First-principles data

formula & symmetry & case & method & atomic volume [Å³ per atom] & measured \\
\hline
Ni$_{5}$In$_{3}$ & Cmmm, No. 65 & +1.6% equibiaxial strain in (010) & DFT-PBEsol & 13.9 & - \\
α-GeTe & - & - & DFT-r2SCAN & 27.9 & GeTe (Fm-3m): volume = 27.16 Å³/atom (diffraction) \\
SnMo$_{2}$O$_{8}$ & C2, No. 5 & - & vdW-DF3-opt2 & 12.9 & - \\
Ag$_{6}$InSn & Cmme, No. 67 & superlattice period 2 + 2 & PET-OMat-S (machine-learned potential) & 19.2 & - \\